Formula, Symmetry, Method, Result, expt.
MgSe2O5, "Pbcn, orthorhombic", r²SCAN, second-order elastic constant C44 36.0 GPa; second-order elastic constant C55 55.6 GPa; second-order elastic constant C66 40.6 GPa, -
WAlGe, "Fdd2, orthorhombic", r²SCAN, second-order elastic constant C11 393 GPa; second-order elastic constant C12 123 GPa; second-order elastic constant C13 71.8 GPa; second-order elastic constant C22 428 GPa; second-order elastic constant C23 97.3 GPa; second-order elastic constant C33 323 GPa, -
LaMgPtZn2, "Imm2, orthorhombic", r²SCAN, second-order elastic constant C11 97.8 GPa; second-order elastic constant C12 69.6 GPa; second-order elastic constant C13 66.8 GPa; second-order elastic constant C22 95.0 GPa; second-order elastic constant C23 56.0 GPa; second-order elastic constant C33 106 GPa, -
GeSiON2, "Cm, monoclinic", r²SCAN, second-order elastic constant C46 -1.2 GPa, -
ScIrO4, "P2_1/c, monoclinic", r²SCAN, second-order elastic constant C46 11.9 GPa, -
MnCuZn6, "P4/mmm, tetragonal", r²SCAN, second-order elastic constant C11 165 GPa; second-order elastic constant C12 50.6 GPa; second-order elastic constant C13 100 GPa; second-order elastic constant C33 121 GPa; second-order elastic constant C44 68.9 GPa; second-order elastic constant C66 41.5 GPa, -
AgTeS2O8, "C2/m, monoclinic", r²SCAN+rVV10, second-order elastic constant C11 39.3 GPa; second-order elastic constant C12 16.1 GPa; second-order elastic constant C13 19.0 GPa; second-order elastic constant C22 124 GPa; second-order elastic constant C23 48.7 GPa; second-order elastic constant C33 57.1 GPa, -
Mg3PdCu2, "P-3m1, trigonal", r²SCAN, second-order elastic constant C11 156 GPa; second-order elastic constant C12 58.2 GPa; second-order elastic constant C13 40.9 GPa; second-order elastic constant C33 175 GPa; second-order elastic constant C44 31.5 GPa; second-order elastic constant C14 -23.6 GPa, -
Mn3Sn(PO4)6, "P1, triclinic", r²SCAN+U, second-order elastic constant C45 -0.1 GPa; second-order elastic constant C46 0.4 GPa; second-order elastic constant C56 8.2 GPa, -
Ca5Sn2Te2, "Cmce, orthorhombic", r²SCAN+rVV10, second-order elastic constant C11 79.0 GPa; second-order elastic constant C12 21.1 GPa; second-order elastic constant C13 21.2 GPa; second-order elastic constant C22 87.9 GPa; second-order elastic constant C23 21.0 GPa; second-order elastic constant C33 85.1 GPa, -
TiRh6Ir, "Fm-3m, cubic", r²SCAN, second-order elastic constant C11 439 GPa; second-order elastic constant C12 201 GPa; second-order elastic constant C44 202 GPa, -
hexagonal ReB2, "P6_3/mmc, hexagonal", r²SCAN, second-order elastic constant C11 674 GPa; second-order elastic constant C12 159 GPa; second-order elastic constant C13 126 GPa; second-order elastic constant C33 1078 GPa; second-order elastic constant C44 278 GPa, "C11 674 GPa (hexagonal ReB2 type, 295 K, resonant ultrasound spectroscopy), C12 192 GPa (hexagonal ReB2 type, 295 K, resonant ultrasound spectroscopy), C13 185 GPa (295 K, resonant ultrasound spectroscopy), C33 1023 GPa (hexagonal ReB2 type, 295 K, resonant ultrasound spectroscopy), C44 269 GPa (hexagonal ReB2 type, 295 K, resonant ultrasound spectroscopy)"